DFT results

We ran r²SCAN+rVV10 with HSE06 band edges on Se vacancy in Zn2TeSe (space group P3m1) and found that its ZPL (h⁺ capture at q = +1) is 0.97 eV, its relaxation energy E_rel (hole capture, initial charge +1) is 0.97 eV, its mean phonon energy Eph for capture of a hole by the +1 charge state is 12 meV, its lower bound on the Huang–Rhys factor S for hole capture in charge state +1 is 81.7 and its ΔEb (classical, nonradiative hole capture, q = +1) is 0.00 eV. We ran r²SCAN + SOC on Cu2InAlS4 (space group I-42m) (remark: The undoped crystal's own electrons and holes change the coefficient by 10 μV/K or more up to 10¹⁸ per cm³ at 900 K, and the second set's often at heavier doping and lower temperature too. Those values hang on the gap, and on giving electrons and holes the same relaxation time. r2SCAN usually makes a gap too narrow. HSE06 gives these bands a gap of 1.75 eV) and found that its thermopower of the undoped material at 600 K assuming DOS-proportional scattering is -725 uV/K and its thermopower of the undoped material at 900 K assuming DOS-proportional scattering is -472 uV/K. We ran r²SCAN, for its lowest face on Cu₃SeS₂ (space group Imm2) and found that its surface energy is 0.51 J m⁻² and its electron work function is 5.93 eV. When tellurium (space group P3₁21) (-0.5% uniaxial strain along [0001]) is calculated with PBEsol+D3 (remark: doubtful: it relaxed to a cell whose proportions differ from the given one's by over 8%; without LO-TO splitting), the highest optical phonon frequency at Γ is 129 cm⁻¹. When unstrained Te (trigonal, P3121) is measured, the highest zone-centre phonon is 140 cm⁻¹ (300 K, Raman scattering). We ran r²SCANh on Sr8Hf7WN16 (space group C2/m) and found that its total magnetic moment per atom is 0.0 μB/atom. When defect chalcopyrite mercury gallium sulfide (on the r2SCAN structure) is calculated with HSE06, the calculated band gap Eg is 2.7 eV. Measurements on it find a band gap of 2.84 eV. When interstitial H in Ba3ZnNb2O9 (space group P-3m1) is calculated with r²SCAN with HSE06 band edges, the (0/+1) donor level above the valence band is 3.89 eV and the (0/+1) donor level below the conduction band is 0.46 eV. When FeBrCl (space group Cmc21) is calculated with r²SCAN+U+rVV10, the formation energy per atom is -1.0 eV atom⁻¹. When clinopyroxene ZnSiO3 (space group C2/c) (at 300 K) is calculated with r²SCAN, the phonon thermal conductivity is 3.2 W m⁻¹ K⁻¹, the isotope-pure lattice thermal conductivity (LTC) is 3.2 W m⁻¹ K⁻¹, the phonon thermal conductivity κph in grains of size 100 nm is 2.8 W m⁻¹ K⁻¹, the thermal diffusivity due to phonons is 1.3 mm²/s, the constant-volume heat capacity is 2.52 MJ/(m³ K) and the heat-capacity-weighted relative anharmonic linewidth (% of phonon frequency) is 3.0. We ran r²SCAN+U on WScSr₂O₆ (space group R3̄) and found that its electric field gradient Vzz at Sr is 2.19 ×10²¹ V/m², its Sr quadrupolar asymmetry parameter ηQ is 0.02, its magnitude of the Sr quadrupole coupling constant is 16.2 MHz, its Sr NQR frequency ν_NQR (highest line) is 2.70 MHz, its electric field gradient Vzz at Sc is 0.58 ×10²¹ V/m² and its Sc quadrupolar asymmetry parameter ηQ is 0.01. When Cu₃NaSe₂ (space group P3̄m1) is calculated with PET-OMAD-S (machine-learned potential), the lowest zone-centre optic mode frequency (negative when imaginary) is 42.65 cm⁻¹. When WNbFe (space group Imma) is calculated with AM05, the average DOS within approximately ±0.2 eV of the Fermi level is 1.151 states/eV per atom, the spin polarisation near the Fermi level is -14.21 % and the maximum local spin moment is 1.176 μB. When KInO2 (space group R-3m) is calculated with r²SCAN, the total magnetic moment per atom is 0.0 μB/atom. We ran r²SCAN+D3(BJ) on carbon dioxide-III (space group Cmce) and found that its mh* (harmonic average over directions) is 2.819 m0. We ran PBEsol on Al2PSb (space group R3m) (+2.25% uniaxial strain along [0001]) (remark: without LO-TO splitting) and found that its highest optical phonon frequency at Γ is 415 cm⁻¹. We ran PET-OMat-S (machine-learned potential) on Al₂InMn (space group I4/mmm) and found that its formation energy per atom is 0.0 eV atom⁻¹. We ran r²SCAN on NiPtIrSi₃ (space group R3m) (on the lattice of CoPtNiSi3) and found that its lowest zone-centre optic mode frequency (negative when imaginary) is 88.91 cm⁻¹. When half-Heusler RuVSb is calculated with r²SCAN, the shear modulus G is 54 GPa and the Young modulus is 147 GPa. We ran r²SCAN + SOC on InAsSe₃ (space group Cmc2₁) and found that its spin splitting of the valence band is 91 meV and its conduction-band spin splitting Δc is 82 meV. When LiSiBS₄ (space group I4̄) is calculated with r²SCAN, the incompressibility is 49 GPa. When a (001) film of MoNiB2 (about 13 Å thick (on the ordered crystal's own axes), with Co for the outermost Ni) is calculated with r²SCAN, the average DOS within approximately ±0.2 eV of the Fermi level is 0.371 states/eV per atom, the spin polarisation near the Fermi level is -14.87 % and the maximum local spin moment is 1.260 μB. We ran r²SCAN+rVV10 on C49 zirconium disilicide (010) on a monoclinic Ba₂ZnO₃(001) substrate (remark: this method failed a lab check: work of separation) and found that its ideal work of separation is 1.68 J m⁻². We ran r²SCAN+rVV10 on NbSbSe₄ (space group C2/m) and found that its shear modulus G is 23.4 GPa, its Young modulus is 57.2 GPa, its Poisson ratio is 0.22, its crystal density is 5.79 g/cm³, its hydrostatic bulk modulus is 27.8 GPa and its universal anisotropy index A^U is 3.3. When NpLaCs₂Se₄ (space group P3̄m1) is calculated with r²SCAN+rVV10, the effective density of states for holes at T = 300 K is 3.5e+19 cm^-3, the valence-band separation Ev1 − Ev2 within the VBM spin channel is 0.00 eV and the energy distance to the opposite-spin VBM is 1.89 eV. When conduction electrons in Al₂YN₃ (space group Cmc2₁) is calculated with HSE06 + SOC, the Seebeck coefficient S at T = 600 K and doping concentration 1e+18 cm⁻³ is -528 uV/K, the Seebeck coefficient S at T = 600 K and doping concentration 1e+19 cm⁻³ is -332 uV/K, the Seebeck coefficient S at T = 600 K and doping concentration 1e+20 cm⁻³ is -152 uV/K and the Seebeck coefficient S at T = 600 K and doping concentration 1e+21 cm⁻³ is -48 uV/K. We ran r²SCAN+U on Mo4O4(PO4)5 (space group Cc) and found that its effective mass of electrons at an angle of 12° to the normal of the ab plane is 15 m0, its electron mass parallel to the b-axis is 24 m0 and its electron effective mass in a direction tilted 12 degrees from the a axis is 39 m0. We ran r²SCAN+U on MoTiSr₂O₆ (space group P2₁/c) and found that its total magnetic moment per atom is 0.0 μB/atom. We ran AMSET without the carriers' screening of phonons (r²SCAN's bands fitted to HSE06's, with spin-orbit coupling) on palladium disulfide (space group P2₁/c) (temperature: 600, bands: hse06, carriers: electrons, doping: 19) and found that its AMSET thermopower at n = 10¹⁹ cm⁻³ and T = 600 K is -453 uV/K. We ran r²SCAN on Ga₂PtNiCo₂Mn₂ (space group P4̄m2) and found that its ρλ product along the least favorable axis is 14.0 ×10⁻¹⁶ Ω m² and its current spin polarization is 90 %. We ran r²SCAN on PuPa₃N₇ (space group Cmcm) and found that its formation energy per atom is -1.7 eV atom⁻¹. We ran r²SCAN+rVV10 on C₁₄H₈AgN₅ (space group C2/c) and found that its shear modulus G is 8.6 GPa, its Young modulus is 22.8 GPa, its Poisson ratio is 0.33, its crystal density is 1.98 g/cm³, its hydrostatic bulk modulus is 15.1 GPa and its universal anisotropy index A^U is 7.5. When Ni₁₅FeGe₄ (space group P4/mmm) is calculated with r²SCAN, the atomic volume is 11 Å³ per atom.